When ThFeCo2Ni2 [Cmmm] is calculated with r2SCAN meta-GGA, the volume is 14.2 Å³/atom.
When Be<sub>2</sub>CaN<sub>2</sub> [I4/mcm] is calculated with r2SCAN meta-GGA (remark: without LO-TO splitting), the highest zone-center phonon frequency is 1113 cm-1.
We ran HSE06 hybrid DFT on NiCs<sub>2</sub>H<sub>4</sub> [I4/mmm] and found that its calculated band gap is 2.73 eV.
We ran r2SCAN, for the best-conducting or the mean polarisation on TlSr [Pm-3m] and found that its energy of the lowest plasmon for the best-conducting or the mean polarisation is 6.68 eV.
When AuYGe [P6<sub>3</sub>mc] is calculated with DFT (PBEsol), the lattice constant a is 4.413 Å, the lattice constant c is 7.216 Å, the density is 9.782 g/cm³ and the mean distance to the nearest neighbour is 2.727 Å. As measured, it has a = 4.406, c = 7.301 Å (single crystal, 295 K, single-crystal X-ray diffraction).
When a sheet of CdTeMoO6 [P-421m] (1 layer) is calculated with PBE+D3(BJ) (remark: doubtful), the hole mass (harmonic mean over directions) is 2.432 m_e.
When wurtzite BP is calculated with DFT (PBEsol), the volume is 11.5 Å³/atom. Experiment gives BP (F-43m) a volume of 11.77 Å³/atom (diffraction).
We ran rev-vdW-DF2 on cubic perovskite BaLiF<sub>3</sub> (under an applied pressure of 4 GPa) and found that its calculated band gap is 6.76 eV. When BaLiF3 (Pm-3m) at ambient pressure is measured, the optical gap is 10.08 eV (single crystal, VUV absorption edge).
When V<sub>2</sub>FeO<sub>7</sub> [C2/c] is calculated with r2SCAN+U, the largest atomic moment is 3.32 μB, the magnetisation is 0.00 T and the lead of parallel spins over the best other order is -17 meV per magnetic atom.
We ran MS2 on ZnCdTe<sub>2</sub> [P-4m2] and found that its calculated smallest direct gap is 1.167 eV.
When the (001) surface of TiGeSi [C2/c] (4.3 Å film) is calculated with DFT (PBEsol), the surface energy is 1.79 J/m2.
We ran r2SCAN meta-GGA on VCa<sub>2</sub>O<sub>4</sub>Cl [Pbcm] and found that its volume is 15.5 Å³/atom. As measured, it has a volume of 15.56 Å³/atom (diffraction).
When magnesium-doped GaAs with a dopant concentration of 10^16.87 cm⁻³, annealed at 500 °C after growth at 930 °C, an anion share of 0 and a hydrogen partial pressure of 10^−2 bar is calculated with VASP (PBEsol), the log10 of the compensating charge per cm³ is 13.51 and the supersaturation is -0.805 eV.
When Ti<sub>2</sub>CGe MAX phase [P6<sub>3</sub>/mmc] (+1.5% strain applied along the [0001] axis) is calculated with DFT (PBEsol), the phonon-limited resistivity at 300 K is 15.7 μΩ cm. When unstrained Ti2CGe (211 MAX phase, P63/mmc) is measured, the resistivity is 30 μΩ cm (300 K).
We ran PBEsol with the coupling to phonons on Nb5W [Cmmm] and found that its Sommerfeld coefficient γ is 31.14 mJ/(mol K²).
We ran DFT (PBE) on MgCdTe<sub>2</sub> [R3m] and found that its mean electron effective mass is 0.11 m_e.